Calculated properties

Task: estimate the r2SCAN result for scheelite-type CaMoO$_{4}$ (I4$_{1}$/a).
Answer: density-of-states mass of the electrons 3.05 mₑ, electron mass in the lightest direction 2.49 mₑ, electron mass in the heaviest direction 5.25 mₑ, electrons' distance to the next band at their edge 0.42 eV, density-of-states mass of the holes 6.05 mₑ and hole mass in the lightest direction 2.20 mₑ

Task: estimate the GFN1-xTB (tight binding) result for wurtzite BP (P63mc) (+1% biaxial strain in the (0001) plane).
Answer: lowest optical phonon at the zone centre (negative if imaginary) 191.4 cm⁻¹

Task: estimate the r2SCAN result for Cu$_{2}$Mg$_{3}$S$_{4}$ (P-43m).
Answer: density 3.07 g/cm³, energy above competing phases 120 meV/atom and cohesive energy 3.82 eV/atom

Task: estimate the r2SCAN+SOC result for TiGa$_{2}$ (I4/mmm).
Answer: energy of formation -0.22 eV/atom

Task: estimate the PET-MAD-S 1.6 (machine-learned potential) result for C (Fd-3m).
Answer: volume 5.6 Å³/atom
Experiment gives it a volume of 5.67 Å³/atom (313 K, diffraction).

Task: estimate the r2SCAN+rVV10, for the best-conducting or the mean polarisation result for Ba$_{2}$AlGeF$_{2}$ (P6$_{3}$/mmc).
Answer: energy of the lowest plasmon for the best-conducting or the mean polarisation 0.87 eV

Q: What does derived from a calculation of effective masses (r2SCAN on HSE06+D3's structure, without spin-orbit coupling) give for PtGeS$_{3}$ (Pmma)?
A: The hole mass in the lightest direction within the layers in r2SCAN is 0.33 mₑ and the ratio of the heaviest to the lightest hole mass within the layers in r2SCAN is 4.0.

Q: What does r2SCAN give for ZrV$_{2}$O$_{6}$F$_{2}$ (P-3m1)?
A: The electronic permittivity is 3.45, the lowest optical vibration at Γ is 32 cm⁻¹, the highest vibration at Γ, with the longitudinal shift is 1031 cm⁻¹, the largest principal Born charge of Zr is 8.18 e and the largest principal refractive index is 1.95.

Task: estimate the r2SCAN result for RbKTlGa₂ (I4/mmm).
Answer: shear modulus 14 GPa and Young's modulus 35 GPa

Task: estimate the HSE06 result for Si$_{2}$I$_{5}$ (P-1).
Answer: calculated least direct gap 2.63 eV

Q: What does PET-OMat-S (machine-learned potential) give for LaScO$_{3}$ (P3m1)?
A: The elastic constant C11 is 177.9 GPa, the elastic constant C12 is 132.2 GPa, the elastic constant C13 is 57.18 GPa, the elastic constant C33 is 125.2 GPa and the elastic constant C44 is 54.65 GPa.

Task: estimate the r2SCAN result for NaPt2As2 (P21/m).
Answer: density 9.74 g/cm³, cohesive energy 4.08 eV/atom and states at Fermi level 0.43 per eV per atom

Task: estimate the r2SCAN result for Pd$_{2}$PtGa$_{6}$ (P-3m1).
Answer: energy of formation -0.50 eV/atom

Task: estimate the r2SCAN+rVV10 result for Na2LiI5 (C2/m).
Answer: volume 35.0 Å³/atom

Q: What does PBEsol give for Al$_{3}$PN$_{2}$ (I-4m2) (remark: without LO-TO splitting)?
A: The top optical phonon is 646 cm-1.

Task: estimate the r2SCAN+rVV10 result for MoP$_{3}$S$_{2}$ (P2/m).
Answer: energy of formation -0.44 eV/atom

Q: What does r2SCAN give for Cs$_{4}$P$_{2}$O$_{7}$ (C2/m)?
A: The calculated least direct gap is 5.28 eV.

Task: estimate the HSE06 result for Na$_{3}$VO$_{4}$ (R3c).
Answer: calculated band gap 5.43 eV

Task: estimate the r2SCAN+rVV10 result for HgIn$_{2}$NbF$_{6}$ (R-3).
Answer: least plasma energy over polarisations 0.93 eV, share of sunlight that a flat surface absorbs 45 %, plasmonic quality −ε1/ε2 at 633 nm 1.68 and reflectance at 633 nm 58 %

Task: estimate the r2SCAN result for BeB$_{2}$C$_{2}$ (Pbcm).
Answer: density 2.32 g/cm³, cohesive energy 6.40 eV/atom and states at Fermi level 0.02 per eV per atom

Q: What does r2SCAN+rVV10 give for CsKPt$_{3}$Se$_{4}$ (C2/c)?
A: The volume is 26.9 Å³/atom.

Q: What does HSE06 give for LiGaS$_{2}$ (I-42d)?
A: The calculated least direct gap is 4.22 eV.
Experimentally, LiGaS2 (Pna21) has a band gap of 4.15 eV.

Q: What does HSE06 give for N replacing C (N$_{\mathrm{C}}$) (site 2 of 3) in SnC (P6$_{3}$mc) (on 1 of 18 sublattice sites)?
A: The calculated widest gap near the Fermi level is 0.935 eV and the calculated gap between filled and empty levels is 0.000 eV.

Task: estimate the r2SCAN with the coupling to phonons result for RaBaPt (R3m).
Answer: Sommerfeld coefficient γ in r2SCAN 3.51 mJ/(mol K²)

Q: What does r2SCAN+rVV10 give for Th$_{2}$Cu (I4/mcm)?
A: The density is 11.67 g/cm³, the energy above competing phases is 10 meV/atom, the cohesive energy is 5.69 eV/atom and the states at Fermi level is 1.07 per eV per atom.

Q: What does r2SCAN give for YSnGe (Cmcm)?
A: The volume is 23.9 Å³/atom.

Task: estimate the PBE result for Ag$_{2}$HfF$_{6}$ (P-3m1).
Answer: calculated least direct gap 2.40 eV

Task: estimate the r2SCAN+U result for K$_{3}$CoF$_{6}$ (P-1).
Answer: mass that the first step gives off as F2 6.5 %

Q: What does VASP (PBEsol) give for BAs (dopant: Be, doping density: 10^17/cm³, growth: 900 °C at anion share 1) (remark: an upper limit)?
A: The log10 of the compensating charge per cm³ is 12.

Task: estimate the PET-OMAD-S (machine-learned potential) result for AlB$_{3}$P$_{4}$ (P-43m).
Answer: bulk modulus 132 GPa

Task: estimate the HSE06 result for wurtzite MnO.
Answer: energy of formation -1.92 eV/atom
Experiment gives MnO (cubic, Fm-3m) a formation enthalpy of -385 kJ/mol (298 K).

Q: What does r2SCAN give for half-Heusler FeTiTe?
A: The volume is 16.6 Å³/atom.